We ran GGA-PBEsol on UOs3B [No. 221] and found that its atomic volume is 14.4 Å³ per atom.
We ran r2SCAN+rVV10 on Rb2GeOSe2 [No. 2] and found that its E_hull is 0.0 meV per atom, its cohesive energy of the solid is 3.70 eV/atom and its mass density is 3.83 g/cm3.
We ran HSE on InTaO4 [C2/m] and found that its calculated smallest direct band-gap energy Eg,dir is 5.73 eV, its calculated Eg^SOC is 5.18 eV and its calculated direct band gap with SOC is 5.73 eV.
When VCrSe4 [No. 10] is calculated with BEEF-vdW, the density of states N(E) averaged over approximately EF ± 0.4 eV is 0.646 states/eV per atom, the degree of spin polarisation around EF is 70.38 % and the largest atomic spin magnetic moment is 2.628 μB.
When C9H11N3O3S2 [No. 2] is calculated with r2SCAN+rVV10, the E_hull is 263 meV per atom, the cohesive energy of the solid is 4.64 eV/atom and the mass density is 1.69 g/cm3.
We ran GGA-PBEsol on CaSF [No. 12] and found that its bulk elastic modulus is 52 GPa.
We ran r²SCAN on ScPd5As [No. 123] and found that its ħω_ph at 50% of cumulative ρ(77 K) is 13 meV.
We ran EAM (force field) on CoPt6Ni5 [No. 65] and found that its bulk elastic modulus is 217 GPa.
We ran GGA-PBEsol on Cu2ZnSiSe2Te2 [No. 5] and found that its CBM effective mass is 0.06 m_0.
When Os11IrSi12 [No. 143] is calculated with r²SCAN, the mass density is 13.44 g/cm3, the energy relative to competing phases is 35 meV per atom, the cohesive energy of the solid is 6.72 eV/atom and the D(EF) is 0.29 per eV per atom.
We ran r²SCAN on Ag2In5 [No. 139] and found that its absorptive part of the interband relative permittivity at 3 eV is 4.1 and its absorptive part of the interband relative permittivity at 5 eV is 1.5.
When Au3Pd2 [No. 139] is calculated with GGA-PBEsol, the bulk elastic modulus is 188 GPa.
We ran r2SCAN+rVV10 on C21H13BF2N2S [P-1] and found that its E_hull is 197 meV per atom, its cohesive energy of the solid is 5.51 eV/atom and its mass density is 1.55 g/cm3.
We ran HSE on MgScRhPt [No. 111] (remark: doubtful: it includes the strain energy of another functional's geometry) and found that its enthalpy of formation is -1.12 eV/atom.
When A15-type V3Ge (uniaxial [110] strain of -2.4%) is calculated with GGA-PBEsol, the calculated band gap is 0.00 eV. As measured, unstrained V3Ge (Pm-3n) has a band gap of 0 eV (a metal, no gap).
When Sn3SeS3 [P21/m] is calculated with r2SCAN+SOC (remark: The undoped crystal's own electrons and holes change the coefficient by 10 μV/K or more up to 10¹⁹ per cm³ at 300 K, up to 10²⁰ at 600 K and up to 10²⁰ at 900 K, and the second set's often at heavier doping and lower temperature too. Those values, of which some even have their sign reversed, hang on the overlap, and on giving electrons and holes the same relaxation time. r2SCAN can close a real gap. HSE06 gives these bands a gap of 0.20 eV), the electrical conductivity per relaxation time σ/τ of the undoped material in its most conductive direction at 300 K is 3.5 ×10¹⁸ per Ω m s, the electrical conductivity per relaxation time σ/τ of the undoped material in its most conductive direction at 600 K is 6.5 ×10¹⁸ per Ω m s, the electrical conductivity per relaxation time σ/τ of the undoped material in its most conductive direction at 900 K is 9.4 ×10¹⁸ per Ω m s, the undoped electrical conductivity over relaxation time along the second principal axis at 300 K is 1.5 ×10¹⁸ per Ω m s, the undoped electrical conductivity over relaxation time along the second principal axis at 600 K is 4.4 ×10¹⁸ per Ω m s and the undoped electrical conductivity over relaxation time along the second principal axis at 900 K is 9.1 ×10¹⁸ per Ω m s.
We ran r²SCAN on Ir2Si3 [No. 194] and found that its rms group velocity of electrons at the Fermi energy is 8.25 10⁵ m/s.
When C14H14OSe [No. 2] is calculated with r2SCAN+rVV10 shifted to the HSE06 gap, the refractive index in the long-wavelength limit is 1.82, the high-frequency dielectric constant is 3.32, the 589 nm refractive index is 1.88, the long-wavelength birefringence is 0.231, the refractive-index anisotropy at 589 nm is 0.261 and the νd is 21.
We ran r2SCAN+rVV10 on a-(HfO2)0.71(Ta2O5)0.219(Y2O3)0.071 (remark: a learned potential made the glass) and found that its isochoric specific heat capacity from harmonic phonons at 100 K is 0.121 J/g·K, its isochoric specific heat capacity from harmonic phonons at 150 K is 0.180 J/g·K, its isochoric specific heat capacity from harmonic phonons at 200 K is 0.226 J/g·K, its isochoric specific heat capacity from harmonic phonons at 250 K is 0.261 J/g·K, its isochoric specific heat capacity from harmonic phonons at 300 K is 0.287 J/g·K and its isochoric specific heat capacity from harmonic phonons at 400 K is 0.320 J/g·K.
We ran r2SCAN+SOC on SrZn2As2 [P-3m1] (remark: The undoped crystal's own electrons and holes change the coefficient by 10 μV/K or more up to 10¹⁹ per cm³ at 900 K, and the second set's often at heavier doping and lower temperature too. Those values hang on the gap, and on giving electrons and holes the same relaxation time. r2SCAN usually makes a gap too narrow. HSE06 gives these bands a gap of 1.05 eV) and found that its undoped Seebeck coefficient at 300 K is -420 μV/K, its undoped Seebeck coefficient at 600 K is -275 μV/K and its undoped Seebeck coefficient at 900 K is -207 μV/K.
We ran r2SCAN+U on Ba2CoWO6 [Fm-3m] (at 300 K) and found that its median mean free path Λ of thermal energy carriers is 23 nm, its median velocity of the phonons responsible for heat conduction is 2.7 km s⁻¹ and its median relaxation time of heat-carrying phonons is 8.9 ps.
We ran r2SCAN+U+rVV10 on CsLaNiBr6 [No. 149] and found that its n-type DOS effective mass is 13 m_0, its effective density of states in the conduction band at 300 K is 1.2e+21 cm^-3, its energy separation to the next conduction band of the same spin is 0.00 eV, its separation between the spin-up and spin-down conduction band minima is 1.30 eV, its effective mass of a hole (m*h) is 7.4 m_0 and its density of states effective mass of holes is 7.8 m_0.
We ran r²SCAN on BaRu2Si2 [I4/mmm] and found that its atomic volume is 20.7 Å³ per atom.
We ran GGA-PBEsol on Fe2Ni [Immm] and found that its enthalpy of formation is 0.05 eV/atom.
We ran HSE on Ca5OSe4 [No. 119] and found that its enthalpy of formation is -2.10 eV/atom.
When BaCaNiF6 [No. 163] is calculated with r2SCAN+U, the Weiss temperature θW is -0.26 K.
We ran r2SCAN with HSE06 band edges on substitutional Li on the Cd site (LiCd) in Cd2(SO4)(OH)2 [No. 15] (optimal growth conditions for forming the defect) (remark: further charges may be stable) and found that its formation energy E_f of the defect with charge +1 for a Fermi level at the top of the valence band is 2.52 eV, its formation energy E_f of the defect with charge 0 for a Fermi level at the top of the valence band is 1.86 eV and its formation energy E_f of the defect with charge -1 for a Fermi level at the top of the valence band is 3.47 eV.
When SrPu2Se4 [No. 63] is calculated with r2SCAN+rVV10, the occupation n_6d per Pu atom is 2.0, the occupation n_5f per Pu atom is 5.3, the mean energy of the filled plutonium 5f states measured from the valence band edge is -0.61 eV, the occupation n_4p per Se atom is 4.7 and the mean energy of the filled selenium 4p states measured from the valence band edge is -2.42 eV.
When the (11-20) surface of GeSi6C [R3m] (9.2 Å film) is calculated with GGA-PBEsol, the calculated band gap is 0.00 eV.
When Li2UTa3N6 [No. 12] is calculated with r²SCAN, the atomic volume is 11.0 Å³ per atom.
We ran r2SCAN+U on TiV2MoO6 [No. 146] and found that its B/G is 4.04, its longitudinal sound velocity is 7.15 km s⁻¹, its transverse elastic wave velocity vt is 3.09 km s⁻¹, its mean sound velocity vm is 3.49 km s⁻¹, its ΘD is 470 K and its κph,min is 1.5 W/m·K.
We ran r²SCAN on Y3Pd7Si4 [C2/m] and found that its elastic constant C44 is 71.8 GPa, its elastic constant C55 is 56.0 GPa, its elastic constant C66 is 70.0 GPa, its elastic constant C15 is -9.3 GPa, its elastic constant C25 is 1.3 GPa and its elastic constant C35 is 11.1 GPa.